DFT results

| Crystal | Space group | System | Functional | Remark | Result | experimental value |
|---|---|---|---|---|---|---|
| FeAsS | P2_1/c, no. 14 | - | r²SCAN+rVV10 | - | volume 14.1 Å³ per atom | volume = 14.62 Å³/atom (diffraction) |
| Cu4TiS4 | I-42m, no. 121 | - | r²SCAN with spin–orbit coupling | - | undoped Seebeck coefficient (a, 900 K) -40 μV/K; undoped Seebeck coefficient (c, 900 K) -470 μV/K | - |
| Ag4SnSb | P4mm | - | MACE-MPA-0 (machine-learned potential) | - | shear modulus (Hill average) 12.76 GPa; Young's modulus (Hill average) 35.73 GPa; elastic constant C11 70.67 GPa; elastic constant C12 49.04 GPa; elastic constant C13 50.29 GPa; elastic constant C33 101.0 GPa | - |
| SrBiCuSe3 | P2_1/m, no. 11 | n-type carriers | HSE06 with spin–orbit coupling | - | Seebeck coefficient at 900 K (doping 1e+18 per cm³) -435 μV/K; Seebeck coefficient at 900 K (doping 1e+19 per cm³) -378 μV/K; Seebeck coefficient at 900 K (doping 1e+20 per cm³) -187 μV/K; Seebeck coefficient at 900 K (doping 1e+21 per cm³) -48 μV/K | - |
| K2CeAg2S4 | C2/m, no. 12 | -4.5% [001] uniaxial strain | PET-OMat-S+D3(BJ) (machine-learned potential) | - | volume 23.1 Å³ per atom | - |
| Ti5Ni8Al3 | Pm-3m, no. 221 | - | DFT-r2SCAN | - | volume 12.8 Å³ per atom | - |
| MoTi | Pm-3m | - | DFT-r2SCAN | without LO-TO splitting | highest zone-center phonon frequency 247 cm⁻¹ | - |
| BaSnO3 (110)/Sr2Ta2O7 (010) heterojunction | - | - | r²SCAN+rVV10 with HSE06 band edges | - | valence offset (film less substrate) 0.0260 eV; conduction offset (film less substrate) -1.75 eV | - |
| Y2O2(CN2) | P6_3/mmc, no. 194 | (0001) surface plane, O termination above Y, from the bulk band edges | DFT-HSE06 | - | surface electron affinity 1.58 eV | - |
| SnO2 (100)/KYS2 (10-11) heterojunction | - | - | r²SCAN+rVV10 with HSE06 band edges | - | valence offset (film less substrate) -2.37 eV; conduction offset (film less substrate) -2.77 eV | - |
| monoclinic Li2ZrO3 | C2/c | - | DFT-r2SCAN | - | electron Frohlich coupling 2.87; electron polaron binding 229 meV; electron polaron mass 1.5 m_e; mean longitudinal polar phonon 78 meV | - |
| ordered ZnGe0.5Si0.5Sb0.5P1.5 | P1, no. 1 | - | DFT-PBEsol | doubtful | static dielectric constant 15.4 | - |
| (NF3)2·HF | C2, no. 5 | - | r²SCAN+rVV10 | - | volume 12.7 Å³ per atom | - |
| Bi2O2Se | I4/mmm | - | DFT-PBEsol | - | calculated smallest direct gap 1.437 eV | - |
| β-SeO2 | Pmc2_1, no. 26 | - | DD-RSH-CAM with spin-orbit coupling | - | calculated band gap 6.62 eV | - |
| SrAl2As2 | P63/mmc | (11-20) surface, 6.0 Å film | vdW-DF2 | - | work function 4.24 eV | - |
| Tl2WO4 | I-42m, no. 121 | - | MACE-MPA-0 (machine-learned potential) | without LO-TO splitting | highest zone-center phonon frequency 862 cm⁻¹ | - |
| Ge (110) with a Ti overlayer | - | - | r²SCAN with HSE06 band edges | - | electron barrier 0.53 eV; hole barrier 0.13 eV | Ti on Ge: Schottky barrier for electrons = 0.56 eV (n-type) |
| ordered Ga0.75Al0.25N | Pm, no. 6 | (010) surface plane, Ga2N2 termination above GaAlN2, from the bulk band edges | DFT-HSE06 | - | surface electron affinity 2.84 eV | - |
| YNi2Si | P6_3/mmc, no. 194 | - | DFT-r2SCAN | - | mean Bader charge (Y) 1.73 e; mean Bader charge (Ni) -0.79 e; mean Bader charge (Si) -0.16 e | - |
| MgZn4Se5 | P3m1 | - | r²SCAN's bands fitted to HSE06's (with spin-orbit coupling) | - | band gap of the bands used, in HSE06 with spin-orbit coupling 2.44 eV | - |
| BaAg4Cu3F12 | Im-3, no. 204 | - | r²SCAN+U | - | mean Bader charge (Ag) 0.79 e; mean Bader charge (Ba) 1.74 e; mean Bader charge (Cu) 1.36 e; mean Bader charge (F) -0.75 e | - |
| Ba2MgCl6 | P2_1/c, no. 14 | - | r²SCAN+rVV10 | - | nearest neighbours (Mg–Cl) 2.46 Å; nearest neighbours (Ba–Cl) 3.09 Å | - |
| SrZnP | C2/m, no. 12 | - | DFT-PBEsol | - | lowest optical phonon at the zone centre (negative if imaginary) 102.3 cm⁻¹ | - |
| RhIrSi | F-43m, no. 216 | - | DFT-r2SCAN | metallic, and in good metals electrons carry most of the heat | bulk over shear modulus 4.23; longitudinal sound speed 5.18 km/s; transverse sound speed 2.20 km/s; mean sound speed 2.48 km/s; Debye temperature 303 K; minimum lattice thermal conductivity 0.89 W/(m K) | - |
| NiPtO4 | Cmmm, no. 65 | - | r²SCAN+U | - | calculated band gap with spin-orbit coupling 0.00 eV | - |
| Ca3Mn2(CN2)5 | C2/m, no. 12 | - | r²SCAN+rVV10 | - | largest atomic moment 4.19 μB; magnetisation 0.00 T; lead of parallel spins over the best other order -32 meV per magnetic atom | - |
| HfTiNbPd | P4mm, no. 99 | - | DFT-PBEsol | without LO-TO splitting | highest zone-center phonon frequency 250 cm⁻¹ | - |
| Ba2AgGa | R3m | - | r²SCAN+rVV10 | - | site moments (Ga) -0.07 μB | - |
| Bi2MnSnS6 | Pmn2_1, no. 31 | - | r²SCAN+rVV10 | - | largest atomic moment 4.22 μB; magnetisation 0.00 T; lead of parallel spins over the best other order -16 meV per magnetic atom | - |
| Sc4ZnIn3 | P4/mmm | - | DFT-r2SCAN | - | field gradient Vzz (Zn) 3.16 ×10²¹ V/m²; field gradient's asymmetry (Zn) 0.00; quadrupole coupling size (Zn) 9.31 MHz; highest NQR line (Zn) 2.79 MHz | - |
| ZrCoNi4 | F-43m, no. 216 | - | DFT-r2SCAN | - | interband ε2 (0.5 eV) 95; interband ε2 (0.75 eV) 76; interband ε2 (1 eV) 66; interband ε2 (1.25 eV) 46; interband ε2 (1.5 eV) 35; interband ε2 (2 eV) 20 | - |